Calculated properties

When Ti4Tl2O9 (space group C2/m) is calculated with r²SCAN, the volume is 14 Å³ per atom. When it is measured, the volume is 13.78 Å³/atom (diffraction).
We ran r²SCAN on Cs2PtC4N4Br2 (space group C2/c) and found that its volume is 24 Å³ per atom.
We ran r2SCAN+rVV10 on C15H10CdO6 (space group P2/c) and found that its volume is 10 Å³ per atom.
We ran r²SCAN on YFe2P2 (space group I4/mmm) and found that its volume is 14 Å³ per atom.
We ran r²SCAN on AgRh3Mg4 (space group I4/mmm) and found that its volume is 15 Å³ per atom.
When RhB2 (space group Pmmn) is calculated with SevenNet-l3i5 (machine-learned potential), the volume is 9 Å³ per atom.
When Co2CuAgO4 (space group P-6m2) is calculated with HSE, the volume is 10 Å³ per atom.
We ran HSE06+D3(BJ) on Zr3S4Te2 (space group C2/m) and found that its volume is 24 Å³ per atom.
When ThCu2Rb2Te4 (space group C2/m) is calculated with r2SCAN+rVV10, the volume is 32 Å³ per atom.
We ran GGA-PBEsol on ordered Cu2GeSe1.5S1.5 (space group Pm) and found that its volume is 21 Å³ per atom.
When Mg4Te7O (space group R3) is calculated with r²SCAN, the volume is 27 Å³ per atom.
When Al2GaPAs2 (space group P3m1) (at 1 GPa) is calculated with GFN1-xTB (tight binding), the volume is 22 Å³ per atom.
We ran GGA-PBEsol on Zr3Ta3Ir2 (space group R32) and found that its volume is 18 Å³ per atom.
We ran r²SCAN on Ru2AgCu4 (space group R3m) (+0.75% biaxial strain in the (0001) plane) and found that its volume is 13 Å³ per atom.
When VPdGa2 (space group P4/mmm) is calculated with GGA-PBEsol, the volume is 14 Å³ per atom.
When ordered Ba0.5Sr0.5SeO3 (space group R-3) is calculated with SCAN+rVV10, the volume is 18 Å³ per atom.
We ran N12 on MnZrSb (space group P4/nmm) and found that its volume is 18 Å³ per atom.
When Pt6Ir2WNb3 (space group C2) is calculated with r²SCAN, the volume is 16 Å³ per atom.
When WAl2N4 (space group Cc) is calculated with r²SCAN, the volume is 13 Å³ per atom.
When Ga5AuY (space group P4/mmm) is calculated with r²SCAN, the volume is 19 Å³ per atom.
We ran r²SCAN on Tm3SbO7 (space group Cmcm) and found that its volume is 13 Å³ per atom.
We ran HSEsol+SOC on BaSn2 (space group P63/mmc) and found that its volume is 35 Å³ per atom. In the lab, BaSn2 (P-3m1) shows a volume of 34.65 Å³/atom (293 K, diffraction).
When Mg2SeTe (space group R-3m) (-0.5% uniaxial strain along [1-100]) is calculated with LAK, the volume is 24 Å³ per atom.
We ran r²SCAN on stannite SnHgCu2S4 (-3% biaxial strain in the (001) plane) and found that its volume is 21 Å³ per atom.